With PBEsol, we obtain for CuAu-type PtNi (+4.5% shear strain between [001] and [100]) a net magnetization of 0.46 μ_B/atom. In the lab, unstrained Ni0.5Pt0.5 (alloy, Fm-3m) shows a saturation moment per atom of 0.22 μB (average moment per atom).
Calculations on W₂ZnCuSr₄O₁₂ in #83 with r2SCAN+U yield a net magnetization of 0.00 μ_B/atom.
Calculations on Rb2AgAlSb2 in Ibam with r2SCAN+rVV10 yield a net magnetization of 0.00 μ_B/atom.
With r2SCAN+rVV10, we obtain for ZnCu₂Ge₅P₈ in #119 a net magnetization of 0.00 μ_B/atom.